formula, symmetry, system, functional, remark, result, experiment
alpha-diplatinum silicide, -, -, DFT (PBEsol), without LO-TO splitting, top zone-centre optical mode 344 1/cm, -
alpha-titanium, -, -, SevenNet-l3i5 (machine-learned potential), without LO-TO splitting, top zone-centre optical mode 111 1/cm, -
gallium phosphite (Ga₂(HPO₃)₃), "Pm, #6", -, DFT (PBE), -, enthalpy of formation -1.6 eV atom⁻¹, -
Pm-Ag-Zn compound PmAg₅Zn, "P4₂/mmc, #131", -, DFT (r2SCAN), -, cell volume per atom 19 Å^3/atom, -
Na2Tl2OBr2, I4/mmm, -, r2SCAN+rVV10, -, static k value 10, -
hafnium titanium zirconium oxide (HfTiZr₂O₈), "Fmm2, #42", "H_O defect (4-fold site), 1 out of 16", DFT (r2SCAN), "doubtful: differences from other cells or methods may come from unequal k-meshes, smearings or other settings", largest on-site spin moment 0.625 μ_B, -
Ag₂RbHS₂, "I4mm, #107", -, DFT (r2SCAN), -, calculated Kane energy at the minimum direct band gap 2.00 eV; calculated absorption onset relative to the band gap 0.22 eV, -
rubidium silver chloride (RbAgCl₃), "I4/mmm, #139", -, r2SCAN+D3, -, mass density 3.84 g/cm^3; energy above the lowest-energy combination of other phases -30 meV atom⁻¹; electronic DOS g(EF) 0.21 per eV per atom, -
Zr2I3Cl, Pmn21, -, r2SCAN+rVV10, -, enthalpy of formation -1.3 eV atom⁻¹, -
Pb3Se2Te, Immm, "(001) surface, 6.6 Å film", DFT (PBEsol), -, γ_surf 0.6 J/m^2, -
barium vanadium nitride (Ba₂VN₃), "Cc, #9", -, r2SCAN+rVV10, -, mass density 5.63 g/cm^3; cohesion energy 5.17 eV atom⁻¹, -
strontium zinc antimonide (SrZn₂Sb₂), "P3̄m1, #164", -, DFT (PBEsol), -, a 4.484 angstrom; lattice parameter c 7.609 angstrom; mass density 5.789 g/cm^3; average nearest-neighbor distance 2.811 angstrom, "a = 4.5, c = 7.716 Å (polycrystal, powder X-ray diffraction)"